DFT results

La4Ir (I4_1/amd) by r2SCAN -> quadrupole coupling size (La) 36.7 MHz
Y2MgCu2 (P4/mbm) by r2SCAN -> mean linear thermal expansion (100 K) 10.0 ppm/K, mean linear thermal expansion (200 K) 12.9 ppm/K, mean linear thermal expansion (300 K) 13.7 ppm/K, mean linear thermal expansion (400 K) 14.0 ppm/K, mean linear thermal expansion (500 K) 14.2 ppm/K, mean linear thermal expansion (700 K) 14.5 ppm/K
Au2Zn3Ga3 (R32) by PET-OMAD-S (machine-learned potential) -> formation energy -0.15 eV per atom
LuAu2 (Cmmm), same cell size and shape as UAu2 by rev-vdW-DF2 -> density of states within about 0.4 eV of the Fermi level 0.620 states/eV per atom
Ti2VSnSe8 (P3m1), same cell size and shape as W2VSnSe8 by TM -> magnetic moment 0.09 μB per atom
tetragonal SrTiO3 (I4/mcm) by r2SCAN -> lowest optical phonon at the zone centre (negative if imaginary) -86.03 cm⁻¹, mean electronic relative permittivity 5.648, long-wavelength refractive index (mean over directions) 2.377, birefringence (extraordinary less ordinary index) 0.002; vs observed: SrTiO3 (Pm-3m): electronic permittivity = 6.1 (refractive index squared), refractive index = 2.49 (average index); SrTiO3 (phase not stated): size of the birefringence = 0.001 (single crystal, 99% 18O-substituted, ferroelectric, approximate low-temperature maximum, zero field, rotating analyzer)
orthorhombic BaNb2O6(010)/cubic LuNiSb(110) stack by r²SCAN+rVV10 -> work of separation 1.31 J/m², shortest distance across 1.98 Å, interface dipole -0.01 eV
Sr2Rh4PdSb3 (P-4m2) by r2SCAN -> mean Bader charge (Sr) 1.41 e, mean Bader charge (Rh) -0.66 e, mean Bader charge (Pd) -0.37 e, mean Bader charge (Sb) 0.07 e
interface of GaAs with Al0.6875Ga0.3125As0.6875Sb0.3125, strained to GaAs (001) by HSE06 + spin-orbit coupling -> electron barrier from the first layer into the second 0.160 eV, hole barrier from the first layer into the second -0.112 eV, calculated first layer's gap 1.30 eV, calculated second layer's gap 1.35 eV
Sr2RuIrO6 (R-3) by r²SCAN shifted to the HSE06 gap -> calculated onset above band gap 0.17 eV, onset of direct absorption at 10 per μm 0.90 eV, direct absorption at 589 nm 27 per μm, efficiency of an ideal solar cell 0.5 μm thick by direct absorption 19.2 %
Ag2Zn3Al4 (P3m1) by r2SCAN -> states at the Fermi level 0.29 per eV per atom
PrAgPb (10-12) (P6_3mc), top layer Ag, then Pb and 2 Pr and, on the other side, top layer Pb, then Ag and 2 Pr by r2SCAN -> mean surface energy 0.93 J/m², mean tensile surface stress averaged over directions 0.7 N/m
TaMnNi3Rh3 (Amm2) by PBEsol -> volume 12.7 Å³ per atom
TaMoPt2 (I4/mmm) by r2SCAN -> plasma frequency 5.04 eV, rms Fermi velocity 4.65 ×10⁵ m/s, resistivity times mean free path 10.8 ×10⁻¹⁶ Ω m², lowest plasma frequency 5.00 eV, highest plasma frequency 5.11 eV, resistivity times mean free path along best axis 10.3 ×10⁻¹⁶ Ω m²
MgSc3Ag2 (P4/mmm) by PET-MAD-S 1.6 (machine-learned potential) -> shear modulus (Hill average) 30.12 GPa, Young's modulus (Hill average) 78.03 GPa, elastic constant C11 88.26 GPa, elastic constant C12 56.23 GPa, elastic constant C13 51.21 GPa, elastic constant C33 79.46 GPa
Ag3GaI4 (P2) by r²SCAN+rVV10 -> volume 32.3 Å³ per atom
BaSrIrGe (R3m) by r²SCAN+rVV10 -> wavelength (dip in reflectance) 620 nm, reflectance (dip in reflectance) 41 %
Nb2WCo5 (Imm2) by HSE06 -> calculated band gap 0.00 eV
n = 2 Ruddlesden–Popper Sr3Ti2O7 by HSE06 -> calculated band gap 3.47 eV; vs observed: band gap = 3.14 eV (powder, UV-visible diffuse reflectance)
Cu2MgAlTe4 (I-42m) by r²SCAN+rVV10 -> calculated band gap 0.00 eV
Pb4Zr2Ta2O13 (P1) by r2SCAN -> refractive indices for light polarised (at θ = 87° from z and φ = −1° from x) 2.326, refractive indices for light polarised (at θ = 56° from z and φ = −93° from x) 2.331, refractive indices for light polarised (at θ = 34° from z and φ = 93° from x) 2.366
Mg6AuIn (P4/mmm) by r2SCAN -> states at the Fermi level per eV per atom of its element (Au 5d) 0.054, states at the Fermi level per eV per atom of its element (In 5s) 0.054, states at the Fermi level per eV per atom of its element (In 5p) 0.53
CsHo(SeO4)2 (P-3) by r2SCAN (remark: 4f levels left out) -> energy above hull 0.0 meV/atom, density 4.24 g/cm³
CuMnHfS4 (Imma) by r2SCAN -> plasma frequency 0.46 eV, rms Fermi velocity 1.56 ×10⁵ m/s, resistivity times mean free path 412 ×10⁻¹⁶ Ω m², lowest plasma frequency 0.29 eV, highest plasma frequency 0.62 eV, resistivity times mean free path along best axis 241 ×10⁻¹⁶ Ω m²
NbNiZn (P-62m) by r2SCAN -> interband ε2 (3 eV) 20, interband ε2 (5 eV) 6.8
Cu2SiC2O2F6 (P-3) by BSE on r²SCAN -> linear dichroism of the O K edge 10.76 Mb, depth of the O K edge's first peak under the conduction band by the Bethe-Salpeter equation 7.0 eV
V12RhGa3 (Pmmm) by r2SCAN -> volume 13.5 Å³ per atom
NbVO5 (Pnma), Br substituting for O (site 3 of 4), 1-in-20 replacement by r²SCAN+rVV10 -> substitution energy 2.59 eV
CrCu4Sn (F-43m) by r2SCAN -> states at the Fermi level 0.29 per eV per atom
SrPd3Si (P4/nmm) by r2SCAN -> volume 18.9 Å³ per atom
RbMnAs (P4/nmm) by r²SCAN+rVV10 -> density 4.56 g/cm³, energy above competing phases -138 meV/atom, cohesive energy 3.11 eV/atom
Ti2NbNi3Cu3Al3 (Imm2) by r2SCAN -> density of states within about 0.4 eV of the Fermi level 0.353 states/eV per atom